PBEsol predicts that BaSr3N2Br2 [Pm] (remark: doubtful) has an orientationally averaged effective hole mass (harmonic average) of 6.228 m0.

r2SCAN predicts that orthorhombic Y₃Pd₃Tl₂Bi [Amm2] has a total magnetic moment per atom of 0.0 μB per atom.

PBEsol gives Ni3Cu3Sn2 [P-6m2] a min. optical phonon freq. at Γ (imag. as negative) of 92.44 cm-1, a phonon contribution to the basal-plane electrical resistivity at room temperature of 14.35 μΩ cm, a c-axis ρe-ph at room temperature of 6.804 μΩ cm, an electron-phonon mass enhancement parameter λ of 0.217 and an electron mean free path at room temperature of 10.82 nm.

HSE06 gives tetragonal ThP₂S₆ [P4₂/m] a calculated lowest direct bandgap of 3.65 eV.

r²SCAN+rVV10 with independent particles and G0W0's gap, where absorption reaches 1 per μm gives CdIn2S4 [Fd-3m] (gap: G0W0, wavelength: 480, thickness: 500) (remark: by direct transitions alone, 0.36 eV above the indirect gap) an E(α = 1 μm⁻¹) of 2.86 eV.

r²SCAN+rVV10 predicts that orthorhombic NaBaSb [Pnma] has an average volume per atom of 35 Å^3/atom.

r²SCAN+rVV10 gives Y2Ti2Si2H [I4/mmm] a site magnetic moment (max.) of 0.25 μB, a saturation magnetization of 0.19 T, an abs((N_↑ − N_↓)/(N_↑ + N_↓)) at EF of 21 % and an energy gain of the FM state over the most stable alternative spin configuration of 11 meV per magnetic atom.

HSE06 gives tetragonal InPO₄ [I4₁/amd] an average volume per atom of 11 Å^3/atom. As measured, InPO4 (Cmcm) has a volume of 11.75 Å³/atom (diffraction).

LDA gives a (110)-oriented tetragonal SrMgScCd surface [P4mm] (thickness t = 5.2 Å) a surface energy per unit area of 0.8 J/m^2.

PET-OMAD-S (machine-learned potential) gives tetragonal CrB [I4₁/amd] a bulk elastic modulus of 277 GPa. In the lab, CrB (Cmcm) shows a bulk modulus of 269 GPa (powder, X-ray diffraction under hydrostatic compression).

SCAN predicts that cotunnite (PbCl₂) has an orientationally averaged effective hole mass (harmonic average) of 2.014 m0.

r2SCAN gives trigonal Ca₉P [P-3m1] an enthalpy of formation of -0.3 eV per atom.

HSE06 gives hexagonal Hg₂NBr a calculated lowest direct bandgap of 2.47 eV.

r²SCAN+rVV10 predicts that tetragonal MnAgAs [P4/nmm] has a site magnetic moment (max.) of 3.96 μB, a saturation magnetization of 0.00 T and an energy gain of the FM state over the most stable alternative spin configuration of -385.8 meV per magnetic atom.

r2SCAN predicts that MoPt2-type WPt₂ has a total magnetic moment per atom of 0.0 μB per atom.

r2SCAN predicts that orthorhombic YNi₄Si [Cmmm] has an average volume per atom of 13 Å^3/atom.

r2SCAN gives trigonal PbSb₂F₁₂ [P-3] an enthalpy of formation of -2.5 eV per atom.

PBE+D3(BJ) predicts that a sheet of Sb2SSeTe [R3m] (1 layer) has a cleaving energy of 0.4 J/m^2.

r2SCAN predicts that rhombohedral Li₂Pd₂Bi [R-3m] has a bandwidth of hyperbolic dispersion of 0.00 eV, a CIELAB chroma of 17, a CIELAB L* of 82, a colour coordinate a* of 1, a b* value of 17 and a lowest plasma energy Ep over electric-field directions of 4.09 eV.

HSE06 gives trigonal K₂SO₃ [P-3m1] a calculated lowest direct bandgap of 6.57 eV.

PBE predicts that tetragonal Eu₃W₂N₇ [I4/mmm] has a site magnetic moment (max.) of 6.42 μB, a saturation magnetization of 1.30 T, an abs((N_↑ − N_↓)/(N_↑ + N_↓)) at EF of 94 % and an energy gain of the FM state over the most stable alternative spin configuration of 33 meV per magnetic atom.

PBE+D3(BJ) predicts that tetragonal InGa₂P₃ [I-4m2] has an orientationally averaged effective hole mass (harmonic average) of 0.193 m0.

r2SCAN predicts that NaBr3 [R-3m] has a ρ of 3.09 g/cm3, an energy relative to the most stable decomposition products of 30 meV per atom and an E_coh per atom of 2.14 eV per atom.

HSE06 predicts that monoclinic Hf₂GeO₆ [C2/c] has a calculated electronic band gap of 5.0 eV.